r2SCAN meta-GGA run on TaMo (Cmmm), (110) facet finished: workfunction = 4.25 eV
HSE06 hybrid DFT run on NiFe3O6 (Cmmm) (remark: not the ground state) finished: net magnetization = 0.80 Bohr magnetons per atom
r2SCAN+U run on Mn2O3F (Amm2) finished: net magnetization = 0.00 Bohr magnetons per atom
r2SCAN meta-GGA run on Bi2ZnPdO6 (R3) (remark: without LO-TO splitting) finished: highest-frequency Γ mode without LO–TO splitting = 612 cm^-1
r2SCAN meta-GGA run on Y2Ir4ZnGa3 (P-4m2) finished: density of states at the Fermi level = 0.40 per eV per atom
HSE06+BSE run on Rb2SnH5F (I4mm), ε_[100] = +2.25%, uniaxial finished: median optical transition energy = 6.257 eV
r2SCAN meta-GGA run on NaCuCl2 (Pnma) finished: average Bader volume per Na atom = 9.2 Å3, average Bader volume per Cu atom = 18.8 Å3, average Bader volume per Cl atom = 31.5 Å3
r2SCAN meta-GGA run on HfMnAl2 (P4/mmm) finished: volume = 16.6 Å3/atom
rev-vdW-DF2 run on InGeTe2 (R-3m), +1.5% biaxial strain parallel to (0001) finished: minimum optical phonon frequency ω_min at the Γ point (imaginary modes negative) = 37.90 cm^-1
BEEF-vdW run on Hf2TaNbGe2 (Immm) finished: E_f = -0.56 eV/atom
r2SCAN meta-GGA run on AlAs, biaxially strained by +2% in the (111) plane, cell otherwise fixed finished: minimum optical phonon frequency ω_min at the Γ point (imaginary modes negative) = 338.9 cm^-1, ε_∞ (isotropic average) = 8.401, static refractive index n(0) averaged over directions = 2.898, optical birefringence (extraordinary minus ordinary) = -0.031 [measured: unstrained AlAs (sphalerite, F-43m): refractive index 3.2 (at 540 nm); unstrained AlAs (zincblende, F-43m): electronic permittivity 8.16]
revTPSS run on PdCrO2 delafossite finished: volume = 11.0 Å3/atom
DD-RSH-CAM run on Y3ScO6 (Cmc21), O vacancy (VO), on the 8b lattice site at 0.16, 0.01, 0.27 finished: double acceptor level (-1/-2) above E_v = 6.56 eV
r2SCAN + SOC run on NaGe3P3 (Pmc21), negative charge carriers (e⁻) finished: Seebeck coefficient S at T = 300 K and doping concentration 1e+18 cm⁻³ = -375 μV K⁻¹, Seebeck coefficient S at T = 300 K and doping concentration 1e+19 cm⁻³ = -188 μV K⁻¹, Seebeck coefficient S at T = 300 K and doping concentration 1e+20 cm⁻³ = -57 μV K⁻¹, Seebeck coefficient S at T = 300 K and doping concentration 1e+21 cm⁻³ = -67 μV K⁻¹
r2SCAN meta-GGA run on Ba4Bi3ScO12 (Im-3m) finished: magnitude of C_Q(Bi) = 136 MHz, Bi NQR frequency ν_NQR (highest line) = 22.6 MHz, EFG V_zz (Sc) = 0.00 ×10²¹ V/m²
r2SCAN meta-GGA run on Ga (Fm-3m) finished: net magnetization = 0.00 Bohr magnetons per atom
r2SCAN meta-GGA run on Cu2O(AsO4) (Pc) finished: volume = 12.3 Å3/atom [measured: Cu2O(AsO4) (Pnnm): volume 13.06 Å³/atom (diffraction)]
GGA-PBEsol run on PdNi3Si4 (Amm2) finished: incompressibility = 182 GPa
r2SCAN+D3(BJ) run on ordered WS1.5Te0.5 (C2/m), two-dimensional structure, 2L finished: valence band maximum below the vacuum level = 4.40 eV
r2SCAN meta-GGA run on LaNi3Sb2O12 (P-3) finished: incompressibility = 164 GPa
r2SCAN + SOC run on CdZn2Se3 (Cc) finished: intrinsic conductivity normalised by the scattering time τ along the axis of highest σ at 900 K = 0.00070 ×10¹⁸ per Ω m s, intrinsic conductivity per relaxation time σ/τ at 900 K along the second most conductive axis = 0.00069 ×10¹⁸ per Ω m s, smallest principal value of intrinsic σ/τ at 900 K = 0.00068 ×10¹⁸ per Ω m s
M06-2X run on LaOBr (P4/nmm) finished: computed E_g = 8.02 eV [measured: optical gap 5.35 eV (powder, diffuse reflectance edge)]
r2SCAN+rVV10 with HSE06 band edges run on Y2TeSe2 (Immm), Zr on Y's site (remark: further charges may be stable) finished: zero-phonon line for hole capture in charge state 0 = 1.69 eV, relaxation energy for hole capture in charge state 0 = 0.29 eV, mean energy of the phonons coupled to hole capture by a centre of charge 0 = 22 meV, Huang–Rhys factor S (lower bound, hole capture, q = 0) = 13.6, classical activation barrier to radiationless hole capture at a centre of charge 0 = 1.68 eV, peak emission energy E_em for hole capture at charge 0 (if radiative) = 1.40 eV
r2SCAN+rVV10 shifted to the HSE06 gap run on KBaScCl6 (P-31c) finished: n_⊥c (λ = 589 nm) = 1.70, refractive index for 589 nm light polarised parallel to the c-axis = 1.68
HSE06 hybrid DFT run on RbK2PbF8 (P2/m) finished: computed E_g^dir = 4.31 eV, computed band gap including spin-orbit coupling = 4.30 eV
r2SCAN+U run on Ca2CoAlO5 (P1) finished: elastic constant C44 = 78.6 GPa, elastic constant C55 = 72.3 GPa, elastic constant C66 = 68.3 GPa, elastic constant C14 = 1.0 GPa, elastic constant C15 = -0.5 GPa, elastic constant C16 = 3.5 GPa
r2SCAN meta-GGA run on cubic Laves phase YRh2, neutral Y vacancy (VY), under yttrium-rich conditions finished: formation energy E_f = 2.66 eV
r2SCAN meta-GGA run on Tm3Pd4Ge4 (Immm) finished: imaginary dielectric function ε_2 (interband only) at 3 eV = 16, imaginary dielectric function ε_2 (interband only) at 5 eV = 7.5
HISS run on HgCr2O4 (I41/amd), -2% biaxial strain in the (100) plane finished: net magnetization = 0.00 Bohr magnetons per atom
r2SCAN meta-GGA run on ordered W1.5Mo1.5B2 (Amm2) finished: ω_p = 5.79 eV, v_F,rms = 5.82 ×10⁵ m/s, ρ_0 × λ = 9.29 ×10⁻¹⁶ Ω m², minimum plasma frequency = 5.30 eV, max. plasma freq. = 6.03 eV, figure of merit ρλ along the optimal transport axis = 8.97 ×10⁻¹⁶ Ω m²
r2SCAN meta-GGA run on Pt2Cu3Ga (Pmm2) finished: ω_p = 5.76 eV, v_F,rms = 8.22 ×10⁵ m/s, ρ_0 × λ = 12.3 ×10⁻¹⁶ Ω m², minimum plasma frequency = 5.17 eV, max. plasma freq. = 6.19 eV, figure of merit ρλ along the optimal transport axis = 10.8 ×10⁻¹⁶ Ω m²
RPBE run on corundum-type Ti2O3 (R-3c) finished: computed E_g = 0.00 eV [measured: band gap 0.1 eV (corundum, earlier experiment)]